Simulation summary

Compound & Space group & System & Theory & Result & expt. \\
\hline
Ni$_{7}$Ca$_{3}$B$_{2}$ & #12 & silver dopant on a nickel site (Ag$_{Ni}$) (12-fold site), 1 out of 21 & r2SCAN & lattice constant a 8.907 angstrom; b-axis length 5.125 angstrom; unit-cell edge length c 7.687 angstrom; average distance from the dopant site to its 2 nearest neighbors 2.281 angstrom; change in average atomic volume 2.008 % & - \\
Ba4Co4SiGe3 & I4mm & -1% biaxial strain in the (001) plane & r2SCAN & lattice constant a 5.593 angstrom; unit-cell edge length c 20.44 angstrom; mass per unit volume 5.355 g cm⁻³; mean nearest-neighbour distance 2.610 angstrom; d$_{min}$(Ge–first shell) 2.318 angstrom; longest Ge bond length in the first coordination shell 2.319 angstrom & - \\
zinc-blende GaP & F-43m & - & r2SCAN & lattice constant a 5.451 angstrom & a = 5.451 Å (cubic, 300 K) \\
KLiO & P4/nmm & - & PBEsol & lattice constant a 3.531 angstrom; unit-cell edge length c 6.179 angstrom; mass per unit volume 2.675 g cm⁻³; mean nearest-neighbour distance 2.263 angstrom & - \\
HfZrSn2S8 & C2/m & - & r2SCAN & lattice constant a 12.83 angstrom; b-axis length 7.347 angstrom; unit-cell edge length c 7.350 angstrom; mass per unit volume 4.447 g cm⁻³; mean nearest-neighbour distance 2.554 angstrom; conventional-cell β 124.6 degrees & - \\
ZrSiC$_{2}$ & #156 & tantalum dopant on a zirconium site (Ta$_{Zr}$) (site 4 of 4), dopant: Ta, 25% & PBEsol & lattice constant a 3.276 angstrom; unit-cell edge length c 22.22 angstrom; average distance from the dopant site to its 4 nearest neighbors 2.072 angstrom; change in average atomic volume -1.960 % & - \\
Zn$_{4}$S$_{3}$Se & #115 & P = 4 GPa & r2SCAN & lattice constant a 3.800 angstrom; unit-cell edge length c 10.73 angstrom; mass per unit volume 4.679 g cm⁻³; mean nearest-neighbour distance 2.315 angstrom; d$_{min}$(S–first shell) 2.304 angstrom; longest S bond length in the first coordination shell 2.306 angstrom & - \\
MgSrGe & #62 & antimony dopant on a germanium site (Sb$_{Ge}$), 1 out of 8 & r2SCAN & lattice constant a 7.819 angstrom; b-axis length 4.609 angstrom; unit-cell edge length c 8.784 angstrom; average distance from the dopant site to its 9 nearest neighbors 3.232 angstrom; change in average atomic volume 2.354 % & - \\
Ga$_{2}$Au$_{2}$Sr & #129 & P = 2 GPa & r2SCAN & lattice constant a 4.473 angstrom; unit-cell edge length c 10.43 angstrom; mass per unit volume 9.884 g cm⁻³; mean nearest-neighbour distance 2.741 angstrom; d$_{min}$(Au–first shell) 2.547 angstrom; longest Au bond length in the first coordination shell 2.611 angstrom & - \\
BiSb$_{2}$GaTe$_{6}$ & #8 & - & rVV10 & lattice constant a 7.546 angstrom; b-axis length 4.357 angstrom; unit-cell edge length c 20.32 angstrom & - \\
LiHZnCO$_{4}$ & #31 & phosphorus dopant on an oxygen site (P$_{O}$) (site 3 of 4), 1 out of 16 & HSE06 & lattice constant a 3.336 angstrom; b-axis length 5.516 angstrom; unit-cell edge length c 9.733 angstrom; avg. dopant–NN distance 1.823 angstrom; change in average atomic volume 5.605 % & - \\
AlAuTi & #216 & zirconium dopant on a titanium site (Zr$_{Ti}$), 1 out of 8 & r2SCAN & lattice constant a 6.099 angstrom; average distance from the dopant site to its 4 nearest neighbors 2.694 angstrom; change in average atomic volume 1.505 % & - \\
half-Heusler PtYSb & - & - & rVV10 & lattice constant a 6.681 angstrom & a = 6.516 Å (diffraction) \\
Nb$_{5}$Ta$_{7}$ & #65 & vanadium dopant on a niobium site (site 3 of 3), 1 out of 10 & r2SCAN & lattice constant a 6.600 angstrom; b-axis length 19.73 angstrom; unit-cell edge length c 3.293 angstrom; average distance from the dopant site to its 8 nearest neighbors 2.811 angstrom; change in average atomic volume -0.995 % & - \\
RhCo3PtAg & Cm & Cu at the Ag position (Cu(Ag)), on 1 of 6 sublattice sites & r2SCAN & lattice constant a 8.741 angstrom; b-axis length 2.703 angstrom; unit-cell edge length c 7.423 angstrom; average distance from the dopant site to its 12 nearest neighbors 2.637 angstrom; change in average atomic volume -1.226 % & - \\
Zn$_{2}$CaP$_{2}$ & #164 & - & r2SCAN+D4 & lattice constant a 4.000 angstrom; unit-cell edge length c 6.781 angstrom & a = 4.038, c = 6.836 Å (trigonal P-3m1 Zintl phase, powder X-ray diffraction refinement) \\